Simulation summary

Q: What does r2SCAN+U give for a configurationally random alloy of Ni0.125Cu0.875WO4 [No. 13] (remark: The cell didn't keep the structure that is given, since it was strained by 6%, so its values are those of a distorted form)?
A: The volume is 11.0 Å3/atom.

Task: estimate the r2SCAN result for tetragonal RhRu3Sc4 [No. 139].
Answer: volume 16.3 Å3/atom

Task: estimate the r2SCAN result for trigonal Sn2Rh3Sc [No. 164].
Answer: volume 16.7 Å3/atom

Q: What does PET-OMat-S (machine-learned potential) give for tetragonal CuCdAs [No. 109]?
A: The volume is 19.4 Å3/atom.

Task: estimate the r2SCAN result for hexagonal CuCaGe [No. 187].
Answer: volume 19.9 Å3/atom
Measurements on CuCaGe (Pna21) find a volume of 19.46 Å³/atom (diffraction).

Task: estimate the PET-OMAD-S+D3(BJ) (machine-learned potential) result for orthorhombic Hg3Mg2Te3SSe [No. 20].
Answer: volume 29.4 Å3/atom

Task: estimate the PET-OMat-S (machine-learned potential) result for Au5Zn [P-62m] (-1% uniaxial strain along [0001]).
Answer: volume 17.5 Å3/atom

Q: What does r2SCAN+rVV10 give for monoclinic C10H8IN3NiO [No. 12]?
A: The volume is 11.8 Å3/atom.
When it is measured, the volume is 12.31 Å³/atom (100 K, diffraction).

Q: What does r2SCAN give for monoclinic RuNa2H2F8 [No. 12]?
A: The volume is 11.3 Å3/atom.

Q: What does r2SCAN give for rhombohedral AuSr2As [No. 166]?
A: The volume is 32.5 Å3/atom.

Q: What does r2SCAN give for TmPdAs [Pnma]?
A: The volume is 18.5 Å3/atom.

Task: estimate the rVV10 result for Bi2S2Se [R-3m].
Answer: volume 27.9 Å3/atom

Task: estimate the r2SCAN result for monoclinic Hf2KCsTe4 [No. 6].
Answer: volume 32.9 Å3/atom

Q: What does LDA give for tetragonal Cd5OSe4 [No. 119]?
A: The volume is 24.4 Å3/atom.

Q: What does r2SCAN give for orthorhombic Cu5Pt6Zr [No. 65]?
A: The volume is 14.2 Å3/atom.

Q: What does PBEsol give for hexagonal Bi2SnHf6 [No. 189] (P-62m-type order, 42% pairs of dissimilar atoms)?
A: The volume is 22.3 Å3/atom.